Calculated properties

With G₀W₀@HSE06, we obtain for ZnMn2OF4 [Imm2] (start: HSE06) a band gap by G0W0 from HSE06 of 5.64 eV, a least direct gap within one spin by G0W0 from HSE06 of 5.96 eV, a splitting of the conduction edge between the spins by G0W0 from HSE06 of 0.00 eV and a splitting of the valence edge between the spins by G0W0 from HSE06 of 0.00 eV.

With G₀W₀@HSE06, we obtain for rhombohedral CrFeO3 [R-3, rhombohedral] (start: HSE06) a band gap by G0W0 from HSE06 of 3.04 eV, a least direct gap within one spin by G0W0 from HSE06 of 3.10 eV, a splitting of the conduction edge between the spins by G0W0 from HSE06 of 2.11 eV and a splitting of the valence edge between the spins by G0W0 from HSE06 of 1.03 eV. Experimentally, CrFeO3 (alloy, R-3c) has a band gap of 1.67 eV (diffuse reflectance at room temperature).